Q: What does r2SCAN meta-GGA give for matlockite-type BaHBr?
A: The atomic volume is 25.5 Å³ per atom.
Experiment gives it a volume of 25.30 Å³/atom (diffraction).